compound & space group & system & method & remark & volume [Å³/atom] & lab value \\
\hline
NbAl$_2$ & #181 & - & GGA-PBEsol & - & 16.6 & - \\
Cd$_3$Mg$_2$SeTe$_4$ & #119 & under an applied pressure of 2 GPa & r2SCAN+D3(BJ)-ATM+SOC & - & 31.2 & - \\
Sr5AgAu & P21/m & - & r²SCAN & - & 41.6 & - \\
Rb$_2$MoH$_4$Br$_2$ & #139 & - & GGA-PBEsol & - & 21.5 & - \\
Ti$_6$CuTeSe & #174 & - & SevenNet-l3i5 (machine-learned potential) & - & 17.0 & - \\
Ag$_4$Au$_4$Sb & #139 & - & r²SCAN & - & 18.2 & - \\
Cs$_2$SnHgBr$_6$ & #148 & under biaxial strain of +2.4% in the (0001) plane & HSE & - & 38.2 & - \\
Sm$_3$Ru$_4$Ge$_{13}$ & #115 & - & r²SCAN & - & 20.7 & Sm3Ru4Ge13 (Pm-3n): volume 18.32 Å³/atom (diffraction) \\
CaTa$_2$O$_6$ & #12 & - & GGA-PBEsol & doubtful & 13.7 & CaTa2O6 (Pnma): volume 12.41 Å³/atom (diffraction) \\
RbAgSnCl$_6$ & #149 & - & rSCAN & - & 31.8 & - \\
K$_3$MnPu$_2$Se$_6$ & #12 & - & r2SCAN+rVV10 & - & 28.2 & - \\
HfTaTi$_3$Ir & #160 & - & r²SCAN & - & 17.3 & - \\
LiBeGaCl$_4$ & #11 & - & r2SCAN+rVV10 & - & 21.4 & - \\
Hf$_2$MnRh & #123 & - & HSE & - & 16.4 & - \\
La$_6$P$_2$SBr$_3$ & #12 & - & r2SCAN+rVV10 & - & 28.0 & - \\
scheelite LuNbO$_4$ & - & under biaxial strain of +2.4% in the (001) plane & SevenNet-l3i5 (machine-learned potential) & - & 12.5 & - \\
InLuO3 & Ia-3 & random alloy & r²SCAN & - & 13.5 & - \\
Ge$_3$Bi$_4$ & #215 & under an applied pressure of 2 GPa & GGA-PBEsol & - & 30.3 & - \\
Hg$_4$Zn$_4$Se$_5$S$_3$ & #1 & - & r²SCAN & - & 24.6 & - \\
Ca$_7$Hg(O$_2$)$_8$ & #1 & - & r2SCAN0 & - & 12.4 & - \\
Li16Fe8B7CO32 & C2 & - & HSE & - & 9.4 & - \\
Ba$_2$NiAs$_2$ & #64 & - & r²SCAN & - & 29.8 & - \\
SrMoO3 & Imma & -0.75% uniaxial strain along [001] & GGA-PBEsol & - & 12.3 & - \\
PdNi$_2$InSb & #156 & - & DFT-LDA & - & 15.6 & - \\
TiMn2B4 & Immm & - & r²SCAN & - & 8.5 & - \\
Ta8Pt2C7 & P-3m1 & - & r²SCAN & - & 12.2 & - \\
PbSnSe$_2$ & #38 & - & DFT-LDA & - & 26.2 & - \\
Co$_2$Mn$_3$Fe(PO$_4$)$_6$ & #1 & - & r2SCAN+U & - & 11.7 & - \\
La2MnIr3As4 & P-4m2 & - & r²SCAN & - & 19.1 & - \\
loellingite FeAs$_2$ & - & - & r²SCAN & - & 15.0 & volume 15.24 Å³/atom (diffraction) \\
Zr$_5$In$_3$B & #193 & - & r²SCAN & - & 20.7 & - \\
NiPtO$_2$ & #166 & - & r2SCAN+U & - & 10.8 & - \\